According to r²SCAN, C13H9ClOS (P2_1) has an electronic band gap at the r2SCAN level without SOC of 2.24 eV.

According to r²SCAN, cesium magnesium hexacyanoferrate(II) (Fm-3m) has an electronic band gap at the r2SCAN level without SOC of 4.62 eV.

At the r²SCAN level, PbSnCl6 (R-3) shows an electronic band gap at the r2SCAN level without SOC of 2.87 eV.

At the r²SCAN level, spinel ZnSc2O4 shows an electronic band gap at the r2SCAN level without SOC of 3.66 eV.

At the r²SCAN level, GaAl2Te3 (C2/m) shows an electronic band gap at the r2SCAN level without SOC of 1.64 eV.

Measurements on Cd2P2Se6 (R-3) find a band gap of 2.29 eV. At the r²SCAN level, cadmium phosphorus triselenide (R-3) shows an electronic band gap at the r2SCAN level without SOC of 1.66 eV.

At the r²SCAN level, Li2NbO3 (C2/m) shows an electronic band gap at the r2SCAN level without SOC of 0.77 eV.

According to r²SCAN, BaLaAlO4 (P212121) has an electronic band gap at the r2SCAN level without SOC of 5.04 eV.

According to r²SCAN, C5H8LiNO4 (P2_12_12_1) has an electronic band gap at the r2SCAN level without SOC of 5.16 eV.

At the r²SCAN level, Li2TiN2 (P-3m1) shows an electronic band gap at the r2SCAN level without SOC of 1.18 eV.

According to r²SCAN, TlBiO2 (C2/c) has an electronic band gap at the r2SCAN level without SOC of 1.40 eV.

At the r²SCAN level, C5H8O3 (C2/c) shows an electronic band gap at the r2SCAN level without SOC of 6.74 eV.

According to r²SCAN, Li2TiSe3 (C2/m) has an electronic band gap at the r2SCAN level without SOC of 0.66 eV.

According to r²SCAN, C26H34N4O6S2 (P-1) has an electronic band gap at the r2SCAN level without SOC of 3.51 eV.

At the r²SCAN level, BaSrSiO4 (P2_1/m) shows an electronic band gap at the r2SCAN level without SOC of 5.38 eV.

At the r²SCAN level, Tl3Sr2PaO6 (C2/m) shows an electronic band gap at the r2SCAN level without SOC of 2.34 eV.

At the r²SCAN level, RhPS (P2_13) shows an electronic band gap at the r2SCAN level without SOC of 1.68 eV.

According to r²SCAN, C38H28N2O8 (P-1) has an electronic band gap at the r2SCAN level without SOC of 2.65 eV.

At the r²SCAN level, C8H5NO8U (C2/c) shows an electronic band gap at the r2SCAN level without SOC of 2.54 eV.

At the r²SCAN level, phosphorus oxynitride (P1) shows an electronic band gap at the r2SCAN level without SOC of 5.74 eV.

At the r²SCAN level, C4H9N3O6 (P1) shows an electronic band gap at the r2SCAN level without SOC of 4.09 eV.

According to r²SCAN, Sr3TeO6 (R-3) has an electronic band gap at the r2SCAN level without SOC of 3.45 eV.

At the r²SCAN level, Rb4ZnSi2O7 (P-1) shows an electronic band gap at the r2SCAN level without SOC of 3.14 eV.

According to r²SCAN, Rb2Ca2US6 (C2/m) has an electronic band gap at the r2SCAN level without SOC of 1.31 eV.

According to r²SCAN, Ba2BeAs2 (Ibam) has an electronic band gap at the r2SCAN level without SOC of 0.78 eV.

According to r²SCAN, PbY2I2 (P-3m1) has an electronic band gap at the r2SCAN level without SOC of 0.20 eV.

At the r²SCAN level, Tl2HgI2F2 (C2/m) shows an electronic band gap at the r2SCAN level without SOC of 1.96 eV.

At the r²SCAN level, Tl4PbU3O12 (Im-3m) shows an electronic band gap at the r2SCAN level without SOC of 1.76 eV.

According to r²SCAN, LiBaZr2F11 (I4/m) has an electronic band gap at the r2SCAN level without SOC of 6.72 eV.

According to r²SCAN, C12H12N2O8U (P-1) has an electronic band gap at the r2SCAN level without SOC of 2.67 eV.

According to r²SCAN, Sr6AsN2I3 (C2/m) has an electronic band gap at the r2SCAN level without SOC of 2.07 eV.

According to r²SCAN, potassium carbide (I4_1/acd) has an electronic band gap at the r2SCAN level without SOC of 3.52 eV.